Computed values

- RuAu3 (space group Pm-3m, no. 221): DFT (PBEsol) lowest optical phonon frequency at Γ (imaginary shown as negative) 90.39 1/cm, electron-phonon coupling strength λ 0.450, 300 K electron mean free path 3.298 nm
- Sr2OSe (space group P21/c, no. 14): r2SCAN+rVV10 hole effective mass along a direction 10° from [10−1] 0.97 mₑ, m_h* along b 1.3 mₑ, hole effective mass along a direction 4° from [101] 2.6 mₑ
- In2TeSe2 (space group I41md, no. 109), N_Se defect, in the growth that favours it most: r2SCAN+rVV10 with HSE06 band edges energy of formation for net charge 0 with the electron chemical potential at the VBM 3.10 eV, energy of formation for net charge -1 with the electron chemical potential at the VBM 3.95 eV
- Sn2O(CN2) (space group Pccn, no. 56): r2SCAN meta-GGA m_h* along b 0.47 mₑ, hole mass along the a-axis 0.67 mₑ, m_h* along c 1.1 mₑ
- YMn2Si2 (space group I4/mmm, no. 139): DFT (PBEsol) plasma energy of the carriers of each spin 2.1 eV, DOS at E_F per spin channel 0.24 per eV per atom, electron-phonon coupling strength for carriers of either spin 0.24, transport EPC parameter in each spin channel 0.25
- Mg3Ni2Ge3 (space group Cmcm, no. 63): r2SCAN meta-GGA V_zz(Ni) 2.07 ×10²¹ V/m², electric field gradient asymmetry η at the nickel nucleus 0.40, Ni quadrupolar coupling constant C_Q (absolute value) 8.11 MHz, maximum nickel nuclear quadrupole resonance (NQR) frequency 4.16 MHz
- Au5InBi (space group P4/mmm, no. 123): r2SCAN meta-GGA closest Au–Au contact distance 2.92 Å, shortest Au–In bond length 2.92 Å, shortest Au–Bi bond length 3.01 Å
- InIr2O6 (space group P21/m, no. 11): SCAN maximum magnetic moment on an individual atom 0.20 μ_B, J_s 0.00 T, energy advantage of parallel spin alignment over the best alternative arrangement -5 meV per magnetic atom
- Mg6Zn7 (space group R-3m, no. 166): r2SCAN meta-GGA elastic stiffness C11 121 GPa, elastic stiffness C12 44.4 GPa, elastic stiffness C13 38.1 GPa, elastic stiffness C33 92.2 GPa, elastic stiffness C44 27.2 GPa, elastic stiffness C14 2.9 GPa
- monoclinic Gd2O3 (space group C2/m, no. 12): r2SCAN meta-GGA (remark: without LO-TO splitting) top zone-centre optical mode 588 1/cm; vs measured: Gd2O3 (Ia-3): highest zone-centre phonon 569 cm⁻¹ (powder, Raman)
- Zr3MoRh2 (space group P-3m1, no. 164): r2SCAN meta-GGA CIE 1976 lightness 78, a* coordinate in CIELAB color space 4, CIELAB b* 0.00, chroma (C*_ab) 4
- HfVGa (space group Imma, no. 74): r2SCAN meta-GGA ρλ product along the least favorable axis 42.2 ×10⁻¹⁶ Ω m², transport spin polarisation 6 %